Computed values

## TaNbN2 (space group P-3m1)
DFT-PBEsol results
bulk modulus: 353 GPa

## tetragonal Ca2AlGe2 (space group P4/mbm)
DFT-r2SCAN results
formation energy: -0.57 eV per atom

## alpha-Sn
DFT-r2SCAN results
remark: without LO-TO splitting
highest zone-center phonon frequency: 189 cm⁻¹
experimental value: Sn (alpha (diamond cubic), Fd-3m): highest zone-centre phonon = 196.7 cm⁻¹ (film, 300 K, Raman mapping)

## orthorhombic K2SnO3 (space group Cmcm)
DFT-r2SCAN results
density: 3.86 g/cm³
energy above competing phases: 7 meV/atom
cohesive energy: 4.02 eV/atom
experimental value: K2SnO3 (Pnma): density = 3.83 g/cm³ (X-ray density, X-ray diffraction)

## rhombohedral Li4HgP2 (space group R3m)
DFT-r2SCAN results
net magnetic moment: 0.00 μB per atom

## trigonal Ac7CoN2 (space group P-3m1)
DFT-r2SCAN results
density: 8.49 g/cm³
energy above competing phases: 20 meV/atom
cohesive energy: 4.40 eV/atom
states at Fermi level: 0.52 per eV per atom

## monoclinic PbSnI4 (space group C2/m)
DFT-r2SCAN results
density-of-states mass of the electrons: 0.43 mₑ
electron mass in the lightest direction: 0.27 mₑ
electron mass in the heaviest direction: 1.29 mₑ
electrons' distance to the next band at their edge: 0.56 eV
density-of-states mass of the holes: 1.20 mₑ
hole mass in the lightest direction: 0.74 mₑ

## orthorhombic Rb3AsO4 (space group Pnma)
r2SCAN+rVV10 results
static dielectric constant: 6.4

## Pt, external pressure of 10 GPa
DFT-r2SCAN results
density of states within about 0.2 eV of the Fermi level: 1.653 states/eV per atom
mean Fermi velocity: 4.601 10⁵ m/s
Drude plasma energy (mean over directions): 9.176 eV
resistivity times mean free path, ρλ (mean over directions): 3.506 10⁻¹⁶ Ω m²
experimental value: Pt (Fm-3m) at ambient pressure: plasma energy = 5.15 eV (Drude fit by eye to infrared optical constants)

## orthorhombic LiCuCN2 (space group Cmme)
DFT-r2SCAN results
net magnetic moment: 0.00 μB per atom

## scheelite-type YVO4
DFT-r2SCAN results
remark: without LO-TO splitting
highest zone-center phonon frequency: 847 cm⁻¹
experimental value: highest zone-centre phonon = 829.4 cm⁻¹ (Raman scattering)

## AuCu3-type LaPd3
DFT-PBE results
mean Fermi velocity: 7.336 10⁵ m/s

## fluorite-type LaH2
DFT-PBE results
density of states within about 0.2 eV of the Fermi level: 0.295 states/eV per atom
mean Fermi velocity: 5.448 10⁵ m/s

## layered LiCoO2 (space group R-3m), at 15 GPa
DFT-PBEsol results
bulk modulus: 225 GPa
experimental value: LiCoO2 (layered rhombohedral (O3), R-3m): bulk modulus = 141 GPa (powder, 300 K, high-pressure synchrotron XRD)

## cubic perovskite CsCaF3 (space group Pm-3m)
DFT-r2SCAN results
volume: 18.5 Å³ per atom

## tetragonal FeCrO4 (space group I-4)
r2SCAN+U results
largest atomic moment: 3.70 μB
magnetisation: 0.42 T
lead of parallel spins over the best other order: -158 meV per magnetic atom

## tetragonal Cr2Rh4ZnGe (space group P4/mmm)
DFT-PBE results
largest atomic moment: 2.56 μB
magnetisation: 0.00 T
size of the spin polarisation at Fermi level: 0.0 %
lead of parallel spins over the best other order: -35 meV per magnetic atom

## antifluorite Na2Se, +2% biaxial strain parallel to (110)
DFT-PBEsol results
shear modulus (Hill average): 14.65 GPa
Young's modulus (Hill average): 36.07 GPa
energy relative to the unstrained cell: 3.119 meV/atom
mean in-plane stress, positive in tension: 0.943 GPa
Poisson's ratio (Hill average): 0.231

## orthorhombic LuTi2Ge (space group Cmcm)
DFT-r2SCAN results
density: 7.40 g/cm³
energy above competing phases: 8 meV/atom
cohesive energy: 4.97 eV/atom

## orthorhombic RaHgTeS (space group Cmc2_1)
vdW-DF-cx results
density: 7.29 g/cm³
energy above competing phases: 34 meV/atom

## Al, external pressure of 3 GPa
PET-OMAD-S (machine-learned potential) results
volume: 15.6 Å³ per atom
experimental value: Al (Fm-3m) at ambient pressure: volume = 16.41 Å³/atom (diffraction)

## rocksalt BaS (space group Fm-3m), (001) plane strained biaxially by +2%, remaining dimensions unchanged
HSE06@PBE results
theoretical smallest direct gap: 3.208 eV
experimental value: unstrained BaS (NaCl type, Fm-3m): smallest direct gap = 3.94 eV (single crystal, 2 K, direct gap at X point)

## ZnBeSe2 (space group I-42d)
DD-r2SCANH with spin-orbit coupling results
theoretical band gap: 3.94 eV

## tetragonal Mn3Pd2F10 (space group P4_2/mnm), double counting: following, kelvin: 600
PBEsol+DMFT at 600 K, paramagnetic results
paramagnet's gap by DMFT: 5.2 eV
paramagnet's largest lasting local moment along one axis by DMFT: 4.9 μB
largest instantaneous local moment along one axis by DMFT: 4.92 μB

## hexagonal Os (space group P6_3/mmc)
DFT-PBE results
remark: without LO-TO splitting
highest zone-center phonon frequency: 218 cm⁻¹

## tetragonal Eu2TeF2 (space group I4/mmm)
r2SCAN+U, with Eu²⁺ and U = 5 eV results
position of the lowest empty 4f level by r2SCAN+U: 9.9 eV
position of the highest filled 4f level by r2SCAN+U: -0.7 eV

## rhombohedral BiI3
DFT-HSE06 results
theoretical band gap: 3.11 eV
experimental value: band gap = 1.7 eV (direct)

## monoclinic RbBiS2 (space group P2_1/c)
r2SCAN+rVV10 results
density: 5.19 g/cm³
energy above competing phases: 42 meV/atom
cohesive energy: 3.27 eV/atom

## tetragonal Zn2TeSe (space group P-4m2)
PET-OMAD-S (machine-learned potential) results
shear modulus (Hill average): 25.43 GPa
Young's modulus (Hill average): 66.09 GPa
highest zone-centre vibration of the computed cell: 197.1 cm⁻¹
energy of mixing from ZnSe and ZnTe in the F-43m structure: 22.33 meV/atom
Poisson's ratio (Hill average): 0.300
longitudinal speed of sound in a polycrystal: 3.994 km/s

## MgIn2Se4 (space group P-42m)
r2SCAN+rVV10 results
density: 4.81 g/cm³
energy above competing phases: 13 meV/atom
cohesive energy: 3.46 eV/atom

## Heusler Co2TiAl (space group Fm-3m)
r2SCAN, from the Fermi surface results
mean plasma frequency: 3.93 eV

## TlF (space group P4/nmm)
DFT-HSE06 results
theoretical least direct gap: 3.81 eV